Simulation summary

Q: What does DFT-PBEsol give for α-bismuth(III) oxide (at 10 GPa)?
A: The theoretical band gap Eg is 1.9 eV.
As measured, Bi2O3 (α, monoclinic, P21/c) at ambient pressure has a band gap of 2.8 eV.

Task: estimate the r2SCAN with HSE06's shift result for amorphous Al68Mg23B9 oxynitride with 9% N (remark: a learned potential made the glass).
Answer: theoretical E_Tauc 4.996 eV and RI at 633 nm 1.683

Task: estimate the r2SCAN with HSE06 band edges result for a H interstitial in orthorhombic Pd3Se8Ta2 in Pbam (in the growth that favours it most) (remark: further charges may be stable).
Answer: defect formation energy at mid-gap 1.21 eV

Task: estimate the DFT-HSE06 result for monoclinic Ga4InN4Sb in Cm (remark: doubtful: it includes the strain energy of another functional's geometry).
Answer: heat of formation -0.1 eV per atom

Q: What does MS-PBEl give for orthorhombic indium(III) antimonide in Cmcm (+2% biaxial strain in the (100) plane, other dimensions held)?
A: The density of states within about 0.4 eV of the Fermi energy is 0.409 states/eV per atom, the elastic strain energy is 7.577 meV per atom and the average in-plane stress (tensile positive) is 1.852 GPa.

Task: estimate the r2SCAN with HSE06 band edges result for interstitial O in tetragonal scandium tellurate in P4_2/mnm (in the growth that favours it most) (remark: further charges may be stable).
Answer: defect formation energy at mid-gap 2.92 eV

Task: estimate the DFT-r2SCAN result for orthorhombic AlAu2Mg3 in Ibam.
Answer: Au 5d partial density of states at the Fermi level per eV per Au atom 0.052 and Al 3p partial density of states at the Fermi level per eV per Al atom 0.50

Task: estimate the DFT-r2SCAN result for a neutral Te vacancy defect in monoclinic Cr2FeTe4 in C2/m (site 4i at 0.13 0 0.46, Te-rich).
Answer: formation energy before geometry optimization 2.15 eV and change in net magnetisation 1 Bohr magnetons

Task: estimate the r2SCAN+rVV10 result for monoclinic Mg2SeTe in Cm.
Answer: E above hull 26 meV per atom, atomization energy per atom 3.43 eV per atom, theoretical density 3.59 g/cm3 and DFT+SOC formation energy -1.220 eV per atom

Q: What does r2SCAN+SOC give for triclinic K2PS5 in P-1?
A: The VB spin splitting is 0.00 meV, the coefficient α of the SOC-induced valence-band spin splitting is 0.00 eV Å, the magnitude of the conduction-band spin splitting is 0.00 meV and the conduction-band spin-splitting coefficient α is 0.00 eV Å.

Task: estimate the DFT-HSE06 result for tetragonal SiTaV in P4/nmm (on the lattice of HfTaSi).
Answer: density of states within about 0.2 eV of the Fermi energy 0.594 states/eV per atom

Task: estimate the r2SCAN+U shifted to the HSE06 gap result for trigonal AlBa2F11Fe2 in P3_2.
Answer: direct absorption edge (α = 1 μm⁻¹) 6.73 eV, theoretical absorption threshold measured from the band-gap energy 2.73 eV, direct absorption edge (α = 10 μm⁻¹) 8.26 eV, absorption coefficient at 589 nm from direct transitions 0.00 per μm and photovoltaic efficiency limit of a 0.5 μm film from direct optical transitions 0.0 %

Q: What does r2SCAN with HSE06 band edges give for a La atom occupying a Sr lattice site in monoclinic O8P2SnSr in C2/c (in the growth that favours it most) (remark: further charges may be stable)?
A: The defect formation energy ΔHD,q (q = +1, EF = EV) is -2.93 eV.

Task: estimate the r2SCAN+rVV10 result for a film of Tb(0001) on LaTe(100).
Answer: work of interfacial separation 1.45 J/m², minimum interfacial distance 3.24 angstrom and work function difference (Tb minus LaTe) 0.57 eV

Q: What does DFT-HSE06 give for tetragonal CaLu2NSb in P4/mmm (on the lattice of CaLa2SbN)?
A: The theoretical band gap Eg is 0.0 eV.

Q: What does DFT-r2SCAN give for ZrRhIrZn in F-43m?
A: The ε2^inter(0.5 eV) is 74, the ε2^inter(0.75 eV) is 61, the ε2^inter(1 eV) is 47, the ε2^inter(1.25 eV) is 38, the ε2^inter(1.5 eV) is 34 and the ε2^inter(2 eV) is 14.

Task: estimate the DFT (LDA) result for a Pt atom occupying a Ru lattice site in cubic LaRu4Y in F-43m (1 in 16).
Answer: density of states within about 0.4 eV of the Fermi energy 1.272 states/eV per atom

Task: estimate the r2SCAN+rVV10 result for orthorhombic Ge2Sc7Te2 in Imm2.
Answer: K0 79 GPa

Task: estimate the r2SCAN+rVV10 result for Ca2In4Bi3 in C2/m.
Answer: heat of formation -0.4 eV per atom

Task: estimate the DFT-r2SCAN result for Zn2Y6Ga3Si in I4mm.
Answer: heat of formation -0.6 eV per atom

Task: estimate the DFT-HSE06 result for interstitial O in orthorhombic Zn(NH3)CO3 in Pna2_1 (remark: further charges may be stable).
Answer: (2-/0) thermodynamic transition level above the valence band edge 3.20 eV and (2-/0) thermodynamic transition level below the conduction band edge 2.60 eV

Task: estimate the HSE06+SOC result for electrons in Zr2Pd2AlSb in I-42d.
Answer: 600 K Seebeck coefficient when doped to 1e+18 carriers per cubic centimeter -618 μV/K, 600 K Seebeck coefficient when doped to 1e+19 carriers per cubic centimeter -428 μV/K, 600 K Seebeck coefficient when doped to 1e+20 carriers per cubic centimeter -238 μV/K and 600 K Seebeck coefficient when doped to 1e+21 carriers per cubic centimeter -81 μV/K

Task: estimate the DFT-r2SCAN result for hexagonal As3CaRh6Sb in P-6m2.
Answer: unscreened plasma energy of the conduction electrons 2.77 eV, ħω of the lowest plasmon 20.54 eV, total solar absorptance of an opaque surface 47 %, visible light transmission (VLT) through a 10 nm film 21 %, energy width ΔE of the hyperbolic window 0.00 eV and average interband contribution to Im(ε) in the 800–2500 nm range 31

Q: What does r2SCAN+SOC give for hole carriers in monoclinic B2KO6Sb in Cc (remark: The holes are so heavy that they may hop rather than move in bands, which the calculation assumes)?
A: The 900 K Seebeck coefficient when doped to 1e+18 carriers per cubic centimeter is 798 μV/K, the 900 K Seebeck coefficient when doped to 1e+19 carriers per cubic centimeter is 599 μV/K, the 900 K Seebeck coefficient when doped to 1e+20 carriers per cubic centimeter is 401 μV/K and the 900 K Seebeck coefficient when doped to 1e+21 carriers per cubic centimeter is 202 μV/K.

Task: estimate the r2SCAN+rVV10 result for a film of SnO(001) on Ba2BiSbO6(01-12).
Answer: minimum interfacial distance 3.32 angstrom

Q: What does r2SCAN+rVV10 give for monoclinic Br8InPuTl2 in P2/m?
A: The μ_Pu is 4.80 Bohr magnetons.

Task: estimate the AFQMC on cohesion (against r2SCAN+rVV10) result for CsCl-type rubidium bromide in Pm-3m.
Answer: change in cohesive energy on going from DFT to auxiliary-field QMC -0.04 eV per atom

Task: estimate the DFT-r2SCAN result for orthorhombic Cu3Pd4Te in Fmmm.
Answer: total DOS at the Fermi energy calculated with SOC 0.41 per eV per atom

Task: estimate the DFT-r2SCAN result for the Rh(3d) photoemission peak of C15 LaRh2 (reference: rhodium, in space group 225).
Answer: binding energy relative to the Fermi level 306.59 eV, core-level shift (CLS) -0.61 eV, initial-state core-level shift -0.84 eV and final-state screening contribution to the chemical shift 0.23 eV

Q: What does DFT-r2SCAN give for L21 AlCo2Nb (+1.5% shear strain between [001] and [110])?
A: The density of states within about 0.2 eV of the Fermi energy is 0.211 states/eV per atom, the avg. Fermi velocity vF is 4.532 10⁵ m/s, the spin polarization near EF is 99.97 %, the largest local magnetic moment (spin contribution) is 1.188 Bohr magnetons, the elastic strain energy is 1.236 meV per atom and the shear stress is 2.020 GPa.
When unstrained AlCo2Nb (Fm-3m) is measured, the ordered moment is 0.67 μB (for Co).

Task: estimate the r2SCAN+U result for monoclinic BiCoO5Pa in C2/c.
Answer: mean net atomic charge of Bi from Bader analysis 1.97 e, mean net atomic charge of Co from Bader analysis 1.35 e, mean net atomic charge of Pa from Bader analysis 2.95 e and mean net atomic charge of O from Bader analysis -1.25 e

Task: estimate the DFT-r2SCAN result for BaSrBiMgO6 in F-43m.
Answer: absorption cross section per particle volume (C_abs/V) for a small sphere immersed in water, 400 to 700 nm 1.9 μm²/μm³ and absorption cross section per particle volume (C_abs/V) for a small sphere immersed in water, 700 to 1350 nm 14 μm²/μm³